DFT results

* monoclinic Ag2Al2GeS6 in C2/m: r²SCAN theoretical band-gap energy 1.6 eV
* HfNi3Zn9 in C2/m: r²SCAN theoretical band-gap energy 0.0 eV
* tetragonal Cu2O4Y in I41/a: HSE theoretical band-gap energy 1.9 eV
* ICl in P21/c: r²SCAN+D3 theoretical band-gap energy 2.0 eV
* tetragonal AgZn2Zr3 in P4/mmm, +1.6% (001) biaxial strain: r²SCAN+rVV10 theoretical band-gap energy 0.0 eV
* monoclinic Dy2In3NdSe6 in C2/m: HSE (remark: 4f levels left out) theoretical band-gap energy 1.1 eV
* molybdenum, -0.8% (110) biaxial strain: HSE theoretical band-gap energy 0.0 eV [observed: unstrained Mo (Im-3m): band gap 0 eV (a metal, no gap)]
* NaV5S8 in Cm: HSE theoretical band-gap energy 1.3 eV
* rhombohedral Ti4V3 in R-3m: GGA-PBEsol theoretical band-gap energy 0.0 eV
* triclinic BaRb2S4Zn2 in P-1: BLYP theoretical band-gap energy 2.1 eV
* orthorhombic Fe6NiPd5 in Immm: r²SCAN theoretical band-gap energy 0.0 eV
* Sc6IrTe2 in P-62m: r²SCAN theoretical band-gap energy 0.0 eV